When Mn5SiB2 (I4/mcm) is calculated with GGA-PBE, the magnetic moment per atom is 1.0 μB/atom. Experimentally, it has a saturation moment per atom of 0.7664 μB (polycrystal, 5 K, SQUID magnetometry).
When Ba3Mn2Cd4Sb6 (P-3m1) is calculated with HSE06 hybrid DFT, the theoretical lowest direct bandgap is 0.71 eV.
When Nb3SBr7 (P3m1) is calculated with r²SCAN+rVV10, the magnetic moment per atom is 0.0 μB/atom.
We ran r2SCAN meta-GGA on Bi2ThO4F2 (C2/m) and found that its ρ_calc is 9.10 g/cc, its decomposition energy ΔE_d (compound minus competing phases) is 45 meV per atom and its cohesive energy E_c is 5.27 eV/atom.
We ran r²SCAN+D4 on Y2CdSeS3 (R-3m) and found that its magnetic moment per atom is 0.0 μB/atom.
When BiPSe2S2 (P-1) is calculated with r²SCAN+D4, the V/N is 26 Å3/atom.
When LiBeAs (P4/nmm) (on the lattice of LiBeP) is calculated with AM05, the theoretical bandgap energy is 0.9 eV.
When CaY2Te4 (P2/m) is calculated with r²SCAN+rVV10, the Fröhlich polaron coupling constant α_e of conduction-band electrons is 1.07, the E_b of the large electron polaron is 26.3 meV, the Fröhlich coupling constant for holes is 1.08, the hole Fröhlich polaron binding energy E_pol is 26.4 meV, the ⟨ħω_LO⟩ is 24 meV and the static dielectric constant used in the polaron calculation is 14.5.
We ran GGA-PBEsol on BeAlNi2 (Fm-3m) and found that its formation energy is -0.5 eV/atom.
When TlO(NO3) (Pcca) is calculated with r²SCAN+rVV10, the V/N is 12 Å3/atom.
We ran r2SCAN meta-GGA on LaIrO3 (Pnma) and found that its bulk modulus K is 202 GPa.
When rock-salt strontium telluride (-2% strain applied along the [001] axis) is calculated with HSE06@PBE, the theoretical bandgap energy is 2.3 eV. Experiment gives unstrained SrTe (Fm-3m) a smallest direct gap of 3.6 eV (optical spectroscopy).
We ran r2SCAN meta-GGA on LiSbO3 (C2/m) and found that its formation energy is -1.8 eV/atom.
When Cu2Th3As2O4 (I4/mmm) (temperature: 300) is calculated with Boltzmann equation in PET-MAD, on a structure that the potential relaxed and DFT didn't, the relative coherence contribution to the lattice thermal conductivity at 300 K (BTE, machine-learned potential) is 7 %, the fraction of the scattering of heat-carrying phonons arising from four-phonon (4ph) processes at 300 K in a Boltzmann transport calculation with a machine learning interatomic potential (MLIP) is 16 % and the cutoff MFP giving half of the total lattice thermal conductivity at 300 K by the BTE with a machine-learned force field is 10.3 nm.
When hcp lanthanum (pressurized to 2 GPa) is calculated with r2SCAN meta-GGA (remark: doubtful), the avg. Fermi velocity v_F is 3.472 10⁵ m/s.
We ran GGA-PBEsol on 2H-SiC (P63mc) (started as wurtzite) and found that its ΔE relative to P3m1 is 2.98 meV per atom.